First-principles data

Formula; Space group; System; Theory; Remark; Result; experiment
Heusler ZrAu2In; Fm-3m; -; vdW-DF2; -; lowest zone-centre optic mode frequency (negative when imaginary) 76.74 cm⁻¹; -
SrBi2S4; Pnma; -; r2SCAN+rVV10; -; V/N 25.7 Å³ per atom; -
Ca2AuIn; P4/mmm; -; DFT (PBEsol); -; lowest zone-centre optic mode frequency (negative when imaginary) 66.81 cm⁻¹; -
Ga5Ge; Cmmm; -; r2SCAN meta-GGA; -; "bare Drude plasma energy 10.86 eV; unscreened plasma energy (minimum over polarisation directions) 10.78 eV; position of the lowest plasmon resonance 14.55 eV; localised surface plasmon Q factor (−ε1/ε2) for 633 nm light 2.0; solar-weighted absorptance of an optically thick sample 9 %; VLT (10 nm film) 7 %"; -
Mn2Ni5Ge; P4/mmm; -; r2SCAN meta-GGA; -; heat of formation -0.22 eV atom⁻¹; -
Na3Ca3IO8; R-3m; -; r2SCAN shifted to the HSE06 gap; -; "long-wavelength limit of the optical refractive index n∞ 1.70; high-frequency dielectric constant ε∞ 2.88; refractive index n (λ = 589 nm) 1.73; optical birefringence (λ → ∞) 0.037; double refraction for 589 nm light 0.035; lowest photon energy with direct absorption coefficient α_dir ≥ 1 μm⁻¹ 2.73 eV"; -
LaNb3O9 (1 0 -1); P21/m; La termination above 2 O; r2SCAN meta-GGA; -; Δz of surface La (positive away from the slab center) -0.21 Å; -
K2GeH6; Fm-3m; -; r2SCAN meta-GGA; -; heat of formation -0.08 eV atom⁻¹; -
AlB4Sb3As2; R3m; +0.75% strain applied along the [11-20] axis; r2SCAN meta-GGA; -; calculated band gap Eg 0.00 eV; -
SrWxMo1−xO4 (x = 0.65); I41/a; random solid solution; r2SCAN meta-GGA; -; "energy of mixing 0.1 meV/atom; alloy interaction parameter 0.002 eV per shared site; density 5.76 g/cm^3; excess volume relative to Vegard's law 0.0 %"; -
MgNbRhIr; F-43m; 193Ir Mössbauer spectrum; r2SCAN meta-GGA; -; "iridium isomer shift referenced to metallic iridium 1.21 mm/s; quadrupole splitting ΔEQ of Ir 0.00 mm/s"; -
ordered In0.75Al0.25Sb0.25As0.75; Pmm2; -; r2SCAN meta-GGA; without LO-TO splitting; highest Γ-point phonon frequency 328 cm⁻¹; -
Sr2Cu3AgSb4; P-4m2; -; r2SCAN meta-GGA; metallic, and in good metals electrons carry most of the heat; "ratio of bulk to shear moduli (K/G) 2.79; longitudinal elastic wave velocity (vl) 3.74 km/s; shear-wave speed cs 1.84 km/s; average sound speed v_avg 2.07 km/s; Debye characteristic temperature 216 K; minimum lattice thermal conductivity κ_min 0.51 W/m-K"; -
Bi1.833Eu0.167Te3; R-3m; random alloy; r2SCAN+rVV10; -; "energy of mixing -1.8 meV/atom; alloy interaction parameter -0.058 eV per shared site; density 7.51 g/cm^3; excess volume relative to Vegard's law -0.4 %"; -
MgNi2O4; I41/amd; -; HSE06 hybrid DFT; the magnetic order is undecided; net spin moment 0.29 μB/atom; -
VI3; C2/c; -; r2SCAN+U+rVV10; -; V/N 35.9 Å³ per atom; -
Ta4Rh5Sb5; I-4; -; r2SCAN meta-GGA; -; "convex hull distance ΔE_hull 0.0 meV/atom; atomisation energy per atom 5.70 eV atom⁻¹; density 10.61 g/cm^3; formation energy with SOC -0.570 eV atom⁻¹"; -
La3IrAl3Ge2; P-62m; -; r2SCAN meta-GGA; -; compression modulus 82 GPa; -
ordered ZnSe0.75S0.25; P-43m; sulfur self-interstitial; HSE06 hybrid DFT; -; "zero-phonon transition energy for electron capture by the q = +1 defect 1.94 eV; mean phonon energy of the q → q − 1 electron-capture transition with q = +1 39 meV"; -
RbTl2PaTe4; P2/m; -; r2SCAN+rVV10; -; "convex hull distance ΔE_hull 50 meV/atom; atomisation energy per atom 3.58 eV atom⁻¹; density 6.76 g/cm^3; formation energy with SOC -0.760 eV atom⁻¹"; -
CoPtSe4; C2/m; -; r2SCAN+rVV10; -; calculated monolayer band gap 0.00 eV; -
LiIrPbH6; F-43m; -; r2SCAN shifted to the HSE06 gap; -; "lowest photon energy with direct absorption coefficient α_dir ≥ 10 μm⁻¹ 4.50 eV; direct optical absorption coefficient α at λ = 589 nm 0.00 per μm; maximum theoretical PV efficiency for a 0.5-micrometer-thick absorber (direct absorption only) 5.8 %"; -
Sc4MgAgZn2; R-3m; -; r2SCAN meta-GGA; -; compression modulus 74 GPa; -
MnFe2Sn3; Cmmm; -; r2SCAN meta-GGA; -; modulus of rigidity (G) 52 GPa; -
LiAl(PO4)F; P-1; -; r2SCAN + SOC; -; "spin-orbit-induced spin splitting in the valence band 0.00 meV; coefficient α of the SOC-induced valence-band spin splitting 0.00 eV Å; CB spin splitting 0.00 meV; linear spin-splitting coefficient of the conduction band 0.00 eV Å"; -
Pb4SnS4Se; R-3m; under biaxial strain of -2% in the (0001) plane; HSE06 hybrid DFT; -; "calculated min. direct gap 0.443 eV; strain-induced change in total energy 5.823 meV/atom; average in-plane stress (σxx + σyy)/2 (tensile > 0) -1.774 GPa"; -
Zr3NiPt2ZnAl2; Amm2; -; r2SCAN meta-GGA; -; "Zn quadrupolar coupling constant CQ (absolute value) 4.26 MHz; highest pure quadrupole resonance frequency of zinc 1.15 MHz; electric field gradient Vzz at Al -0.68 ×10²¹ V/m²; electric field gradient asymmetry η at the aluminum nucleus 0.57; Al quadrupolar coupling constant CQ (absolute value) 2.41 MHz; highest pure quadrupole resonance frequency of aluminum 0.685 MHz"; -
cubic ScB12; -; -; r2SCAN meta-GGA; -; "interband ε2 at 3 eV 11; interband ε2 at 5 eV 9.5"; -
YOs2SiC; Cmcm; -; r2SCAN meta-GGA; -; V/N 15.2 Å³ per atom; -
MgAu3In; Cm; -; r2SCAN meta-GGA; -; "reflectivity for light of wavelength 450 nm 73 %; reflectivity for light of wavelength 550 nm 76 %; reflectivity for light of wavelength 633 nm 77 %; reflectivity for light of wavelength 650 nm 76 %"; -
Y5GaSi2; I4/mcm; -; r2SCAN meta-GGA; -; "electric field gradient Vzz at Ga 0.67 ×10²¹ V/m²; electric field gradient asymmetry η at the gallium nucleus 0.00; Ga quadrupolar coupling constant CQ (absolute value) 2.75 MHz; highest pure quadrupole resonance frequency of gallium 1.38 MHz; electric field gradient Vzz at Si 2.95 ×10²¹ V/m²; electric field gradient asymmetry η at the silicon nucleus 0.35"; -
orthorhombic AgNbO3; Pbcm; -; BEEF-vdW; -; "unit-cell parameter a 5.696 Å; unit cell dimension b 5.763 Å; c 15.692 Å"; a = 5.546, b = 5.603, c = 15.636 Å (292 K, diffraction, on the paper's own axes)